Simulation summary

When W2IrCo (I4/mmm) is calculated with HSE06, the lowest optical phonon at the zone centre (negative if imaginary) is 135.7 cm⁻¹.
When WCu3As2 (P-4m2) is calculated with PBEsol, the lowest optical phonon at the zone centre (negative if imaginary) is 71.13 cm⁻¹.
We ran r²SCAN+D3(BJ) on LaTlO3 (P63/mmc) (on the lattice of LaInO3) and found that its lowest optical phonon at the zone centre (negative if imaginary) is -43.63 cm⁻¹, its mean electronic relative permittivity is 4.839, its long-wavelength refractive index (mean over directions) is 2.200 and its birefringence (extraordinary less ordinary index) is -0.012.
When Hg4SnS2Te3 (Cm) is calculated with r2SCAN, the lowest optical phonon at the zone centre (negative if imaginary) is -84.32 cm⁻¹.
We ran HSE06 on AgAuMg6 (I4/mmm) and found that its lowest optical phonon at the zone centre (negative if imaginary) is 44.58 cm⁻¹.
When Ga2AlPSb2 (I-4m2) is calculated with PBEsol, the lowest optical phonon at the zone centre (negative if imaginary) is 50.13 cm⁻¹.
We ran PBEsol on AlZn7 (Fm-3m) and found that its lowest optical phonon at the zone centre (negative if imaginary) is 123.5 cm⁻¹.
When ScTaO4 (scandium tantalate) (I-4m2) (-2.25% [001] uniaxial strain, lateral dimensions fixed) is calculated with r2SCAN, the lowest optical phonon at the zone centre (negative if imaginary) is 111.2 cm⁻¹.
We ran vdW-DF3-opt2 on Li2BaCaAs2 (P-3m1) and found that its lowest optical phonon at the zone centre (negative if imaginary) is 74.58 cm⁻¹.
When Ga3BP3Sb (Amm2) is calculated with r2SCAN, the lowest optical phonon at the zone centre (negative if imaginary) is 81.18 cm⁻¹, the mean lattice thermal conductivity at 300 K is 43.74 W/(m K) and the mean lattice thermal conductivity at 300 K with a single isotope of each element is 45.69 W/(m K).
When ordered Si0.5Ge0.125Sn0.375 (Cmm2) (under biaxial strain of +4.5% in the (001) plane, other dimensions fixed) is calculated with r2SCAN, the lowest optical phonon at the zone centre (negative if imaginary) is 69.04 cm⁻¹.
In experiments on unstrained SiO2 (P3121), the thermal conductivity is 10.4 W/(m K) (single crystal, along c, 300 K, TPRC recommended value from compiled measurements). In experiments on unstrained SiO2 (amorphous, vitreous silica), the thermal conductivity is 1.4 W/(m K) (298 K). In experiments on unstrained SiO2 (quartz, P3121), the thermal conductivity is 6.82 W/(m K) (single crystal, in the basal plane, 273 K). When β-cristobalite silica (I-42d) (uniaxial [110] strain of +1%) is calculated with r2SCAN, the lowest optical phonon at the zone centre (negative if imaginary) is 131.4 cm⁻¹, the mean lattice thermal conductivity at 300 K is 10.57 W/(m K), the lattice thermal conductivity across the c axis at 300 K is 10.90 W/(m K), the lattice thermal conductivity along the c axis at 300 K is 9.908 W/(m K) and the mean lattice thermal conductivity at 300 K with a single isotope of each element is 10.59 W/(m K).
When IF3 (iodine trifluoride) (Cmc21) (under an applied pressure of 4 GPa) is calculated with PET-MAD-S 1.6+D3(BJ) (machine-learned potential) (remark: doubtful: this method may have relaxed the cell to another structure than the given one), the lowest optical phonon at the zone centre (negative if imaginary) is 52.75 cm⁻¹.
As measured, unstrained InP (zincblende, F-43m) has a thermal conductivity of 70 W/(m K) (298 K). When zinc-blende InP (F-43m) (-2.25% biaxial strain in the (110) plane) is calculated with PBEsol, the lowest optical phonon at the zone centre (negative if imaginary) is 303.6 cm⁻¹, the mean lattice thermal conductivity at 300 K is 56.60 W/(m K) and the mean lattice thermal conductivity at 300 K with a single isotope of each element is 57.17 W/(m K).
We ran PET-OMat-S (machine-learned potential) on TiCa6O8 (Fm-3m) and found that its lowest optical phonon at the zone centre (negative if imaginary) is 122.8 cm⁻¹, its mean lattice thermal conductivity at 300 K is 6.335 W/(m K) and its mean lattice thermal conductivity at 300 K with a single isotope of each element is 6.384 W/(m K).
When Ru3Mo2 (I4/mmm) is calculated with PBEsol, the lowest optical phonon at the zone centre (negative if imaginary) is 94.10 cm⁻¹.
When In2Pt2CdMg (P-4m2) ((001) in-plane biaxial strain of -1%) is calculated with PBEsol, the lowest optical phonon at the zone centre (negative if imaginary) is 74.23 cm⁻¹.
We ran PBEsol on AuGeAs (R3m) and found that its lowest optical phonon at the zone centre (negative if imaginary) is 65.65 cm⁻¹.
When HfSe3 (hafnium triselenide) (P21/m) (uniaxial [010] strain of -0.75%) is calculated with r²SCAN+D3(BJ), the lowest optical phonon at the zone centre (negative if imaginary) is 49.73 cm⁻¹.
We ran r2SCAN on Sn2Ir2Sm (I4/mmm) and found that its lowest optical phonon at the zone centre (negative if imaginary) is 68.38 cm⁻¹.
We ran PBEsol on ordered Si0.5Ge0.5 (Amm2) and found that its lowest optical phonon at the zone centre (negative if imaginary) is 64.55 cm⁻¹.
When Al3Cu3SiSe8 (P-4) is calculated with PBEsol, the lowest optical phonon at the zone centre (negative if imaginary) is 54.72 cm⁻¹, the mean electronic relative permittivity is 8.175 and the long-wavelength refractive index (mean over directions) is 2.859.
When LuMg2As2 (P-3m1) is calculated with LDA, the lowest optical phonon at the zone centre (negative if imaginary) is 127.1 cm⁻¹.
When Ga3Sc4N7 (R3m) is calculated with PBEsol, the lowest optical phonon at the zone centre (negative if imaginary) is 73.90 cm⁻¹.